Simulation summary

tetragonal YC₂ (under an applied pressure of 3 GPa) was studied in GGA-PBEsol, where its density of states within about 0.2 eV of the Fermi level equals 0.249 states/eV per atom, its mean Fermi velocity equals 9.621 10⁵ m/s, its Drude plasma energy (mean over directions) equals 7.181 eV, its Drude plasma energy (in the basal plane) equals 6.739 eV, its Drude plasma energy (along c) equals 7.993 eV and its resistivity times mean free path, ρλ (mean over directions) equals 9.958 10⁻¹⁶ Ω m².
As measured, Cu2ZnSiTe4 (tetragonal, I-42m) has a band gap of 1.47 eV. kesterite-type Cu₂ZnSiTe₄ was studied in HSE06 hybrid DFT, where its calculated band gap equals 1.27 eV.
Within PET-OMAD-S (machine-learned potential), YZr₃B₈ (P6/mmm) is found to have a volume of 10.5 Å³ per atom.
tetragonal perovskite PbTiO₃ (-0.8% (001) biaxial strain) was studied in PBE+U (remark: doubtful: it relaxed to a cell whose proportions differ from the given one's by over 8%), where its calculated band gap equals 2.14 eV.
NbMo (Pm3̄m) was studied in r2SCAN meta-GGA (remark: doubtful: it includes the strain energy of another functional's geometry), where its energy of mixing from Mo and Nb in the Im-3m structure equals -132.9 meV/atom.
Within GGA-PBEsol, AgNi₂Sn (Fm3̄m) is found to have a lowest optical phonon at the zone centre (negative if imaginary) of 150.9 cm⁻¹.
Li₃Cu (Pm3̄m) was studied in GGA-PBE, where its bulk modulus equals 27 GPa.
Measurements on GaSb (F-43m) find a longitudinal speed of sound of 4.3 km/s, a transverse speed of sound of 2.52 km/s and a Debye temperature of 265 K (bulk value). GaSb was studied in GGA-PBEsol, where its longitudinal speed of sound in a polycrystal equals 4.078 km/s, its transverse speed of sound in a polycrystal equals 2.353 km/s and its elastic Debye temperature equals 254.3 K.
As measured, KI (Fm-3m) has a band gap of 6.07 eV (NaCl structure). Within HSE06@PBE, KI (Fm-3m) is found to have a calculated smallest direct gap of 4.830 eV.
Within Quantum ESPRESSO (PBE, unrelaxed), AuIn2 (C1) at In richness 1 is found to have a share of {100} facets of 31.1 %, a share of the leading facets of 59.4 % and a mean work function of 4.04 eV.
Ta₂MoWO₁₁ (R3m) was studied in PBE+D3(BJ), where its calculated band gap equals 2.76 eV.
Within r2SCAN meta-GGA, RhVO₄ (P2₁2₁2) is found to have a density of 6.06 g/cm³ and a cohesive energy of 5.38 eV/atom.
Within r2SCAN meta-GGA, Ca(O₂)₂ (C2/m) is found to have a density of 2.69 g/cm³, an energy above competing phases of 128 meV/atom, a cohesive energy of 3.87 eV/atom and a states at Fermi level of 0.05 per eV per atom.
Within r2SCAN meta-GGA, Ni₃Be (P4/mmm) is found to have a density of 8.01 g/cm³, an energy above competing phases of 18 meV/atom, a cohesive energy of 4.65 eV/atom and a states at Fermi level of 0.72 per eV per atom.
Within GGA-PBEsol, CrB-type NbB (+1% strain applied along the [010] axis) is found to have a density of states within about 0.2 eV of the Fermi level of 0.243 states/eV per atom, a mean Fermi velocity of 5.913 10⁵ m/s, a Drude plasma energy (mean over directions) of 4.880 eV, a resistivity times mean free path, ρλ (mean over directions) of 13.75 10⁻¹⁶ Ω m², an energy relative to the unstrained cell of 1.707 meV/atom and a uniaxial stress, positive in tension of 4.802 GPa.
InAlO₃ (R3m) was studied in WC, where its mean electron effective mass equals 0.26 electron masses.
Within r2SCAN+rVV10, IrTeCl (C2/m) is found to have a density of 8.32 g/cm³, an energy above competing phases of 58 meV/atom and a cohesive energy of 4.26 eV/atom.
Within r2SCAN meta-GGA, ThNi8BeSi4 (Ima2) is found to have a volume of 12.0 Å³ per atom.
NbWGe4 (P4/mmm) (on the lattice of VWGe4) was studied in GGA-PBEsol, where its density of states within about 0.2 eV of the Fermi level equals 0.279 states/eV per atom, its Drude plasma energy (mean over directions) equals 4.030 eV, its Drude plasma energy (in the basal plane) equals 4.571 eV, its Drude plasma energy (along c) equals 2.634 eV, its resistivity times mean free path, ρλ (mean over directions) equals 18.73 10⁻¹⁶ Ω m² and its resistivity times mean free path, ρλ (in the basal plane) equals 14.63 10⁻¹⁶ Ω m².
Li₂NiUO₄ (Imm2) was studied in r2SCAN+U, where its density equals 7.24 g/cm³ and its energy above competing phases equals 188 meV/atom.
LuZrAs (I4/mmm) was studied in r2SCAN meta-GGA, where its density equals 8.97 g/cm³, its energy above competing phases equals 78 meV/atom, its cohesive energy equals 5.35 eV/atom and its states at Fermi level equals 0.85 per eV per atom.
Measurements on BaSn(PO4)2 (C2/m) find a volume of 14.13 Å³/atom (293 K, diffraction). BaSn(PO₄)₂ (R3̄) was studied in PBEsol, at 300 K with vibrations, where its volume at 300 K with vibrations by PBEsol equals 13.25 Å³ per atom.
Within HSE06 hybrid DFT, ThTe₂I₂ (C2/m) is found to have a calculated least direct gap of 1.58 eV.
Within r2SCAN+rVV10, Ca2TaON2 (P-3m1) is found to have a net magnetic moment of 0.00 μB per atom.